[DFT (r2SCAN)] MgF2 [Pa-3]: modulus of rigidity = 63.1 GPa, tensile modulus = 160 GPa, Poisson's ratio = 0.27, ρ = 3.44 g cm⁻³, hydrostatic bulk modulus = 116 GPa, A^U = 0.01 [measured: bulk modulus 123 GPa (PdF2 type); MgF2 (P42/mnm): Young's modulus 140 GPa (single crystal), Poisson's ratio 0.28 (298 K); MgF2 (sellaite, P42/mnm): density 3.15 g/cm³ (298 K); MgF2 (tetragonal, P42/mnm): shear modulus 54.66 GPa]
[DFT (r2SCAN)] monoclinic CuV2 [P2_1/m]: modulus of rigidity = 67.6 GPa, tensile modulus = 178 GPa, Poisson's ratio = 0.32, ρ = 7.16 g cm⁻³, hydrostatic bulk modulus = 161 GPa, A^U = 0.42
[DFT (r2SCAN)] tetragonal CoFe3La2Si4 [P-4m2]: modulus of rigidity = 66.9 GPa, tensile modulus = 164 GPa, Poisson's ratio = 0.23, ρ = 6.07 g cm⁻³, hydrostatic bulk modulus = 98.9 GPa, A^U = 0.28
[DFT (r2SCAN)] tetragonal NSc2 [I4_1/amd]: modulus of rigidity = 85.3 GPa, tensile modulus = 207 GPa, Poisson's ratio = 0.21, ρ = 3.60 g cm⁻³, hydrostatic bulk modulus = 119 GPa, A^U = 0.12
[DFT (r2SCAN)] triclinic N2OTi2 [P1]: modulus of rigidity = 113 GPa, tensile modulus = 292 GPa, Poisson's ratio = 0.29, ρ = 4.43 g cm⁻³, hydrostatic bulk modulus = 228 GPa, A^U = 0.01
[DFT (r2SCAN)] orthorhombic niobium pentoxide [Pmmn]: modulus of rigidity = 56 GPa, tensile modulus = 150 GPa [measured: Nb2O5 (P2/m): shear modulus 58.5 GPa (polycrystal, 295 K, sonic resonance); Nb2O5 (phase not stated): Young's modulus 180 GPa (298 K)]
[DFT (r2SCAN)] trigonal C2Hf2NTa [P-3m1]: modulus of rigidity = 201 GPa, tensile modulus = 487 GPa
[DFT (r2SCAN)] monoclinic Pd2Pt8Zn [C2/m]: modulus of rigidity = 68 GPa, tensile modulus = 186 GPa
[r2SCAN+U] CeO [Fm-3m]: modulus of rigidity = 70.3 GPa, tensile modulus = 179 GPa, Poisson's ratio = 0.27, ρ = 7.99 g cm⁻³, hydrostatic bulk modulus = 132 GPa, A^U = 0.62 [measured: density 7.9 g/cm³]
[r2SCAN+U] SrFeF5 [C2/c]: modulus of rigidity = 25.6 GPa, tensile modulus = 68.4 GPa, Poisson's ratio = 0.33, ρ = 3.52 g cm⁻³, hydrostatic bulk modulus = 68.1 GPa, A^U = 7.2
[DFT (r2SCAN)] TbHg [Pm-3m]: modulus of rigidity = 27.9 GPa, tensile modulus = 74.4 GPa, Poisson's ratio = 0.33, ρ = 11.7 g cm⁻³, hydrostatic bulk modulus = 74.0 GPa, A^U = 0.61
[DFT (r2SCAN)] Cu2AuZn8 [Imm2]: modulus of rigidity = 43.1 GPa, tensile modulus = 114 GPa, Poisson's ratio = 0.33, ρ = 9.06 g cm⁻³, hydrostatic bulk modulus = 109 GPa, A^U = 0.29
[DFT (r2SCAN)] orthorhombic B6N4O3 [Fdd2]: modulus of rigidity = 47 GPa, tensile modulus = 120 GPa
[DFT (r2SCAN)] monoclinic Cr2PdPt6 [C2/m]: modulus of rigidity = 87.3 GPa, tensile modulus = 232 GPa, Poisson's ratio = 0.33, ρ = 17.2 g cm⁻³, hydrostatic bulk modulus = 225 GPa, A^U = 0.39
[r2SCAN+U] monoclinic CsF4V [P2/c]: modulus of rigidity = 24.8 GPa, tensile modulus = 61.4 GPa, Poisson's ratio = 0.24, ρ = 4.35 g cm⁻³, hydrostatic bulk modulus = 39.5 GPa, A^U = 0.71
[r2SCAN+rVV10] rhombohedral ordered Bi2Te1.5S1.5 [R3m]: modulus of rigidity = 20 GPa, tensile modulus = 49 GPa
[DFT (r2SCAN)] monoclinic CGaLa [C2/m]: modulus of rigidity = 48.8 GPa, tensile modulus = 121 GPa, Poisson's ratio = 0.24, ρ = 5.97 g cm⁻³, hydrostatic bulk modulus = 75.3 GPa, A^U = 0.56
[DFT (r2SCAN)] Ti2PdSn [I4/mmm]: modulus of rigidity = 46 GPa
[DFT (r2SCAN)] tetragonal AsInPd6 [P4/mmm]: modulus of rigidity = 45.2 GPa, tensile modulus = 124 GPa, Poisson's ratio = 0.38, ρ = 11.1 g cm⁻³, hydrostatic bulk modulus = 167 GPa, A^U = 0.88
[DFT (r2SCAN)] rhombohedral Ca2Pd3Sn [R-3m]: modulus of rigidity = 35.6 GPa, tensile modulus = 94.5 GPa, Poisson's ratio = 0.33, ρ = 7.07 g cm⁻³, hydrostatic bulk modulus = 90.6 GPa, A^U = 0.78
[r2SCAN+rVV10] rhombohedral CoGaLa2O6 [R-3]: modulus of rigidity = 70 GPa, tensile modulus = 188 GPa
[DFT (r2SCAN)] orthorhombic BaCuDy2O5 [Pnma]: modulus of rigidity = 72.9 GPa, tensile modulus = 186 GPa, Poisson's ratio = 0.27, ρ = 8.21 g cm⁻³, hydrostatic bulk modulus = 135 GPa, A^U = 0.33
[DFT (r2SCAN)] tetragonal NiPtRhTa [I-4m2]: modulus of rigidity = 114 GPa, tensile modulus = 300 GPa, Poisson's ratio = 0.31, ρ = 15.8 g cm⁻³, hydrostatic bulk modulus = 270 GPa, A^U = 0.67
[r2SCAN+rVV10] La6As3P2S [C2/m]: modulus of rigidity = 46.4 GPa, tensile modulus = 116 GPa, Poisson's ratio = 0.25, ρ = 5.67 g cm⁻³, hydrostatic bulk modulus = 76.7 GPa, A^U = 0.86